Formula; Space group; System; Method; Remark; Theoretical band gap [eV]; observed
rhombohedral Ce3EuErN5; R3m, #160; -; r2SCAN; 4f levels left out; 0.00; -
monoclinic CeU3Np2S6; C2/m, #12; -; HSE06; -; 0.00; -
KCuI2Br6; P-1; -; HSE06; -; 0.52; -
cubic Be5Cu; F-43m, #216; -; r2SCAN; -; 0.00; -
trigonal Pb5CdSe3Te3; P3m1, #156; (11-20) in-plane biaxial strain of -3%; r2SCAN; -; 0.71; -
rhombohedral TaWS4; R3m, #160; 1/1 superlattice; LDA; -; 0.00; -
orthorhombic SrLa2Te4; Cmcm, #63; -; HSE06; -; 1.30; -
orthorhombic AgGa3AsPSe2; Pmm2, #25; 1/1 superlattice; ωB97X; -; 5.63; -
monoclinic Li2Pb3USe6; C2/m, #12; -; HSE06; -; 1.70; -
trigonal RaGaSiH; P3m1, #156; -; HSE06; -; 1.08; -
hexagonal ZrAgAl; P-6m2, #187; (11-20) surface plane, 6.7 Å thick; PBEsol; -; 0.00; -
cubic TaGe; P2_13, #198; (001) surface plane, 5.1 Å thick; HSE06; -; 0.00; -
monoclinic Sr4Bi2O; P2_1/c, #14; -; HSE06; -; 1.03; -
InSeH; P1; -; rVV10; -; 1.19; -
orthorhombic Ni3Fe; Pmmm, #47; -; PBEsol+DMFT; -; 0.00; -
Pt5Zn3; Pbam; on the lattice of Pt5Al3; PBEsol; -; 0.00; -
monoclinic C5H4N4O; C2/c, #15; -; r²SCAN+rVV10; -; 3.00; -
hexagonal La2Pt8NiPd; P6/mmm, #191; (10-10) in-plane biaxial strain of +1%; HSE06; -; 0.00; -
tetragonal BaSrCa2Cu; P4/mmm, #123; -; rMS-RPBEl; -; 0.00; -
tetragonal Tl4PoCl2; I-42d, #122; -; r²SCAN+rVV10; -; 1.12; -
cubic Ru2CoSi; F-43m, #216; -; HSEsol; -; 0.00; -
monoclinic W2ReS4Se2; Cm, #8; under 4 GPa pressure; r²SCAN+rVV10; -; 0.00; -
orthorhombic Zr3CAs; Cmcm, #63; -; r2SCAN; -; 0.00; -
monoclinic ScPO4 (scandium phosphate); P2_1/c, #14; cell parameters taken from ScSbO4; HSE06; -; 3.81; unstrained ScPO4 (I41/amd): optical gap = 7.5 eV (powder, exciton peak in VUV luminescence excitation spectrum)
rhombohedral BaSrCuZn; R3m, #160; -; HSE06; -; 0.00; -
Na3CrV2Se6; C2/m; -; HSE06; -; 1.12; -
Mg2SnSiAs4; I-4; -; r2SCAN; -; 1.56; -
rhombohedral Ga4C3; R-3m, #166; (0001) in-plane biaxial strain of -0.8%; r2SCAN; -; 0.46; -
In2GaAlSb3P; Cm; -; r²SCAN+D3(BJ); -; 0.25; -
trigonal HfTaN2; P-3m1, #164; -; HSE12s; -; 0.00; -
hexagonal CaPdO3; P6_3/mmc, #194; under 12 GPa pressure; LDA; -; 1.18; -
TlCd3Cl7; C2/m; -; HSE06; -; 3.82; -